- C3H5N3O4 (space group Cc), at 3 GPa: r2SCAN+D3(BJ) unit-cell parameter a 3.274 Å, b 16.84 Å, lattice parameter c 8.846 Å, theoretical density 2.004 g/cm^3, average nearest-neighbor distance 1.123 Å, shortest bond length from H to its first coordination sphere 1.020 Å; vs experiment: C3H5N3O4 (Cc): a = 3.622, b = 17.385, c = 9.026 Å (single crystal, 173 K, single-crystal X-ray diffraction, on the paper's own axes)
- La2Sn2O7 (space group Fd-3m), Cd substituting for Sn, 1 in 8: hybrid DFT (HSE06) unit-cell parameter a 10.73 Å, average bond length at the dopant site (6 nearest neighbors) 2.187 Å, ΔV/V (per-atom volumes) 0.799 %
- A15 Cr3Ga: LAK unit-cell parameter a 4.941 Å; vs experiment: a = 4.645 Å (Cr3Si type)
- cubic Pd2TiIn (space group Fm-3m): LAK unit-cell parameter a 6.520 Å; vs experiment: a = 6.365 Å